AgInGa4Te3SSe4 (Cm) | evGW0@r2SCAN | theoretical band gap Eg: 1.5 eV
Sn1 Ti2 Zn1 (I4/mmm) | DFT (r2SCAN) | theoretical band gap Eg: 0.0 eV
Bi1 F8 Na1 Zn2 (Cmmm) | DFT (r2SCAN) | theoretical band gap Eg: 4.7 eV
Al3 Ga1 Mo4 Zr4 (Amm2), (001) biaxial strain, ε = +1.2% | hybrid DFT (HSE06) | theoretical band gap Eg: 0.0 eV
SrPtGe3 (I4mm) | HISS | theoretical band gap Eg: 0.0 eV [expt.: band gap 0 eV (BaNiSn3 type, a metal, no gap)]
NaBeMnSe3 (Cmcm) | hybrid DFT (HSE06) | theoretical band gap Eg: 0.0 eV
Mo3 V2 Zr1 (Cmmm), cell parameters taken from TiV2Mo3 | DFT-PBEsol | theoretical band gap Eg: 0.0 eV
Ba1 Cr1 F5 (C2/c) | hybrid DFT (HSE06) | theoretical band gap Eg: 5.0 eV
NiTi0.25Mn0.75O3 (R-3), random alloy | hybrid DFT (HSE06) | theoretical band gap Eg: 3.1 eV
Al1 In1 N2 (Pmc2_1) | GW (G0W0 from r2SCAN) | theoretical band gap Eg: 2.8 eV [expt.: Al0.5In0.5N (alloy, wurtzite, P63mc): optical gap 2.56 eV (film, sputtered on sapphire, degenerate n-type 10^20-10^21 cm-3, Burstein-Moss shifted)]
chalcopyrite-type zinc silicon diphosphide, -3% axial strain in the [110] direction | AM05 | theoretical band gap Eg: 1.1 eV [expt.: ZnSiP2 (chalcopyrite, I-42d): band gap 2.1 eV (earlier experiments on single crystals)]
Al1 Ni1 Sc2 (P4/mmm) | hybrid DFT (HSE06) | theoretical band gap Eg: 0.0 eV
K2AgSn3S8 (R3m) | hybrid DFT (HSE06) | theoretical band gap Eg: 0.0 eV
Ag1 Bi1 O2 (P2_1/m) | hybrid DFT (HSE06) | theoretical band gap Eg: 2.2 eV
Co2 F2 Mg1 O8 P2 (P-1) | hybrid DFT (HSE06) | theoretical band gap Eg: 2.4 eV
Ba1 Cu1 Lu1 Se3 (Cmcm) | hybrid DFT (HSE06) | theoretical band gap Eg: 1.8 eV
Hf1 N4 Sr4 (P-1) | hybrid DFT (HSE06) | theoretical band gap Eg: 1.8 eV
GdAlxGa1−xO3 (x = 0.875) (Pnma), configurationally random alloy | hybrid DFT (HSE06) | theoretical band gap Eg: 7.0 eV
LiSrLaF6 (P3) | hybrid DFT (HSE06) | theoretical band gap Eg: 9.7 eV
Ba1 I1 O6 Rh1 (P312), (11-20) slab, 10.5-Å-thick slab | DFT-PBEsol | theoretical band gap Eg: 0.6 eV
Ba2 O7 Pt1 Si2 (P-42_1m) | hybrid DFT (HSE06) | theoretical band gap Eg: 3.5 eV
C12H12N2O2 (C2/c) | hybrid DFT (HSE06) | theoretical band gap Eg: 3.6 eV
C12H8N2NaO8P (P-1) | hybrid DFT (HSE06) | theoretical band gap Eg: 3.5 eV
Au1 Cs1 S2 Se1 (C2/c) | r2SCAN+rVV10 | theoretical band gap Eg: 1.8 eV